Simulation summary

chalcopyrite GaAgSe2 was studied in self-consistent phonons (a learned potential corrected by r2SCAN, on DFT's structure as the potential relaxed it when warm), where its vibrational entropy at 300 K by SCPH in a potential corrected to r2SCAN equals 163.2 J/(mol K), its vibrational free energy at 300 K by SCPH in a potential corrected to r2SCAN equals -45.9 meV per atom, its volume at 300 K by SCPH in a potential corrected to r2SCAN equals 25.06 Å³ per atom and its anharmonicity σ at 300 K by SCPH in a potential corrected to r2SCAN equals 0.29. When it is measured, the standard entropy is 159.6 J/(mol K) (298 K, EMF) and the volume is 24.26 Å³/atom (diffraction).
Within self-consistent phonons (a learned potential corrected by r2SCAN, on DFT's structure as the potential relaxed it when warm), ZrSc5N4 (space group #12) (temperature: 300) is found to have a vibrational entropy at 300 K by SCPH in a potential corrected to r2SCAN of 182 J/(mol K), a temperature from which it is stable by SCPH in a potential corrected to r2SCAN of 0.0 K and an anharmonicity σ, without zero-point motion, at 300 K by SCPH in a potential corrected to r2SCAN of 0.15.
Ni7B3 (space group P63mc) (temperature: 300) was studied in self-consistent phonons (a learned potential corrected by r2SCAN, on DFT's structure as the potential relaxed it when warm), where its vibrational entropy at 300 K by SCPH in a potential corrected to r2SCAN equals 224 J/(mol K), its temperature from which it is stable by SCPH in a potential corrected to r2SCAN equals 0.0 K and its anharmonicity σ, without zero-point motion, at 300 K by SCPH in a potential corrected to r2SCAN equals 0.22.
Tl2ReTcS4 (space group R-3) (temperature: 300) was studied in self-consistent phonons (a learned potential corrected by r2SCAN+rVV10, on DFT's structure as the potential relaxed it when warm), where its vibrational entropy at 300 K by SCPH in a potential corrected to r2SCAN equals 278.4 J/(mol K) and its anharmonicity σ, without zero-point motion, at 300 K by SCPH in a potential corrected to r2SCAN equals 0.18.
Within self-consistent phonons (a learned potential corrected by r2SCAN+rVV10, on DFT's structure as the potential relaxed it when warm), Mg2CdSeS2 (space group Cmc21) is found to have a vibrational entropy at 300 K by SCPH in a potential corrected to r2SCAN of 185.4 J/(mol K), a vibrational free energy at 300 K by SCPH in a potential corrected to r2SCAN of -11.1 meV per atom, a volume at 300 K by SCPH in a potential corrected to r2SCAN of 24.53 Å³ per atom and an anharmonicity σ at 300 K by SCPH in a potential corrected to r2SCAN+rVV10 of 0.242.